TiVSi2 (space group P4/mmm)
functional: PBEsol
lowest q = 0 optical phonon frequency ν_opt (minus sign if imaginary): 101.8 cm-1

GaIn2N3 (space group P-3m1, #164), +3% biaxial strain in the (0001) plane
functional: GFN1-xTB (tight binding)
lowest q = 0 optical phonon frequency ν_opt (minus sign if imaginary): 73.02 cm-1

GaSc2N3 (space group I4/mmm, #139)
functional: PBEsol
lowest q = 0 optical phonon frequency ν_opt (minus sign if imaginary): 55.04 cm-1

L11 PtCu (space group R-3m), +3% biaxial strain in the (0001) plane, other dimensions held
functional: r2SCAN
lowest q = 0 optical phonon frequency ν_opt (minus sign if imaginary): 107.1 cm-1

ordered Sc0.25Al0.5Ga0.25N (space group R-3m, #166)
functional: PET-OMat-S (machine-learned potential)
lowest q = 0 optical phonon frequency ν_opt (minus sign if imaginary): 117.2 cm-1
average κL at 300 K: 8.212 W/mK
300 K lattice thermal conductivity (LTC) transverse to the c axis: 9.902 W/mK
κL,c(300 K): 4.832 W/mK
mean κ_lat of the monoisotopic crystal at T = 300 K: 8.230 W/mK

hexagonal close-packed Mg, +1% biaxial strain in the (0001) plane
functional: PBEsol
lowest q = 0 optical phonon frequency ν_opt (minus sign if imaginary): 129.2 cm-1
phonon resistivity ρph perpendicular to c at T = 300 K: 4.136 uOhm cm
phonon contribution to the c-axis resistivity at 300 K: 3.696 uOhm cm
electron-phonon coupling strength λ: 0.252
mean free path le of conduction electrons at 300 K: 25.20 nm
experiment: unstrained Mg (P63/mmc): resistivity = 3.94 μΩ cm (single crystal, along c, 300 K); unstrained Mg (hcp, P63/mmc): resistivity = 4.48 μΩ cm (in the basal plane, 298 K), electron–phonon coupling constant = 0.29 (tunnelling, proximity tunnel effect)

WC-type MoP, -1.5% uniaxial strain along [11-20], other dimensions held
functional: PBEsol
lowest q = 0 optical phonon frequency ν_opt (minus sign if imaginary): 418.1 cm-1
electron-phonon coupling strength λ: 0.265
mean free path le of conduction electrons at 300 K: 11.68 nm

InAgS2 (space group R-3m, #166)
functional: PBEsol
lowest q = 0 optical phonon frequency ν_opt (minus sign if imaginary): 76.12 cm-1

alpha-Ti (space group P63/mmc), at 12 GPa
functional: PET-MAD-S 1.6 (machine-learned potential)
lowest q = 0 optical phonon frequency ν_opt (minus sign if imaginary): 99.13 cm-1

W3Ni (space group Pm-3m)
functional: PBEsol
lowest q = 0 optical phonon frequency ν_opt (minus sign if imaginary): 152.5 cm-1

chalcopyrite GaLiSe2
functional: LDA
lowest q = 0 optical phonon frequency ν_opt (minus sign if imaginary): 65.29 cm-1

BeMoO4 (space group F-43m)
functional: PBEsol
lowest q = 0 optical phonon frequency ν_opt (minus sign if imaginary): 27.32 cm-1
relative permittivity εr (electronic contribution, averaged over directions): 2.598
static refractive index n(0) averaged over directions: 1.612
optical anisotropy Δn (ne − no): 0.000

Hf2InCsO6 (space group P4/mmm, #123), at 6 GPa
functional: MACE-MPA-0 (machine-learned potential)
lowest q = 0 optical phonon frequency ν_opt (minus sign if imaginary): -119.4 cm-1

AlGa2Sb3 (space group I-4m2, #119)
functional: PBEsol
lowest q = 0 optical phonon frequency ν_opt (minus sign if imaginary): 47.98 cm-1
average κL at 300 K: 28.90 W/mK
300 K lattice thermal conductivity (LTC) transverse to the c axis: 31.40 W/mK
mean κ_lat of the monoisotopic crystal at T = 300 K: 29.57 W/mK

Cu2MoTi (space group P4mm, #99)
functional: PBEsol
lowest q = 0 optical phonon frequency ν_opt (minus sign if imaginary): 130.5 cm-1

InBAlN3 (space group P3m1, #156)
functional: PET-MAD-S 1.6 (machine-learned potential)
lowest q = 0 optical phonon frequency ν_opt (minus sign if imaginary): 53.14 cm-1

ordered Sn0.5Ge0.25Si0.25 (space group P-4m2, #115)
functional: PET-MAD-S 1.6 (machine-learned potential)
lowest q = 0 optical phonon frequency ν_opt (minus sign if imaginary): 53.78 cm-1

B3P2Sb (space group Imm2, #44)
functional: PBEsol
lowest q = 0 optical phonon frequency ν_opt (minus sign if imaginary): 171.9 cm-1
average κL at 300 K: 140.5 W/mK
mean κ_lat of the monoisotopic crystal at T = 300 K: 156.2 W/mK

AlGa2P2As (space group P3m1, #156)
functional: GFN1-xTB (tight binding)
lowest q = 0 optical phonon frequency ν_opt (minus sign if imaginary): 56.78 cm-1

SrAl4 (space group I4/mmm), on the lattice of SrGa4
functional: r2SCAN
lowest q = 0 optical phonon frequency ν_opt (minus sign if imaginary): 40.10 cm-1

CdCl2-type CdBr2 (space group R-3m), +1.2% biaxial strain in the (0001) plane
functional: rev-vdW-DF2
lowest q = 0 optical phonon frequency ν_opt (minus sign if imaginary): 75.55 cm-1
average κL at 300 K: 1.413 W/mK
300 K lattice thermal conductivity (LTC) transverse to the c axis: 1.787 W/mK
κL,c(300 K): 0.665 W/mK
mean κ_lat of the monoisotopic crystal at T = 300 K: 1.417 W/mK

NbHfC2 (space group R-3m, #166)
functional: r2SCAN
lowest q = 0 optical phonon frequency ν_opt (minus sign if imaginary): 143.4 cm-1

α-B (space group R-3m, #166), -1% biaxial strain in the (0001) plane
functional: PBEsol
lowest q = 0 optical phonon frequency ν_opt (minus sign if imaginary): 488.4 cm-1
average κL at 300 K: 122.1 W/mK
300 K lattice thermal conductivity (LTC) transverse to the c axis: 96.80 W/mK
κL,c(300 K): 172.8 W/mK
mean κ_lat of the monoisotopic crystal at T = 300 K: 143.3 W/mK
experiment: unstrained B (phase not stated): thermal conductivity = 27 W/(m K) (crystalline); unstrained B (β, R-3m): thermal conductivity = 0.27 W/(cm K) (single crystal, 290 K, averaged over crystal directions); unstrained B (β-rhombohedral, R-3m): thermal conductivity = 27.4 W/(m K) (298 K)

rock salt CaS (space group Fm-3m, #225), -0.8% biaxial strain in the (111) plane
functional: PBEsol
lowest q = 0 optical phonon frequency ν_opt (minus sign if imaginary): 235.1 cm-1
average κL at 300 K: 29.84 W/mK
300 K lattice thermal conductivity (LTC) transverse to the c axis: 29.83 W/mK
κL,c(300 K): 29.87 W/mK
mean κ_lat of the monoisotopic crystal at T = 300 K: 32.13 W/mK

fluorite CdF2 (space group Fm-3m, #225)
functional: PBEsol
lowest q = 0 optical phonon frequency ν_opt (minus sign if imaginary): 223.3 cm-1
average κL at 300 K: 4.159 W/mK
mean κ_lat of the monoisotopic crystal at T = 300 K: 4.170 W/mK
experiment: thermal conductivity = 4.4 W/(m K) (300 K, steady-state longitudinal heat flow)

Pb2BaAs2 (space group P-3m1, #164)
functional: PET-OMAD-S (machine-learned potential)
lowest q = 0 optical phonon frequency ν_opt (minus sign if imaginary): 52.20 cm-1

AlIn2P2As (space group P3m1, #156)
functional: MACE-MPA-0 (machine-learned potential)
lowest q = 0 optical phonon frequency ν_opt (minus sign if imaginary): 51.14 cm-1

Al8Ag3Ti (space group C222, #21)
functional: PET-OMat-S (machine-learned potential)
lowest q = 0 optical phonon frequency ν_opt (minus sign if imaginary): -46.06 cm-1

W2NbCN2 (space group P-6m2, #187)
functional: PBEsol
lowest q = 0 optical phonon frequency ν_opt (minus sign if imaginary): 142.5 cm-1
phonon resistivity ρph perpendicular to c at T = 300 K: 14.85 uOhm cm
phonon contribution to the c-axis resistivity at 300 K: 15.59 uOhm cm
electron-phonon coupling strength λ: 0.330
mean free path le of conduction electrons at 300 K: 9.164 nm

Al2CuIr (space group P4/mmm, #123)
functional: LDA
lowest q = 0 optical phonon frequency ν_opt (minus sign if imaginary): 121.9 cm-1

ordered In0.5Sc0.5N (space group R3m, #160)
functional: PET-OMAD-S (machine-learned potential)
lowest q = 0 optical phonon frequency ν_opt (minus sign if imaginary): 102.2 cm-1

CuAgSb2 (space group P-3m1, #164)
functional: PBEsol
lowest q = 0 optical phonon frequency ν_opt (minus sign if imaginary): 73.90 cm-1
phonon resistivity ρph perpendicular to c at T = 300 K: 14.48 uOhm cm
phonon contribution to the c-axis resistivity at 300 K: 17.96 uOhm cm
electron-phonon coupling strength λ: 0.684
mean free path le of conduction electrons at 300 K: 7.069 nm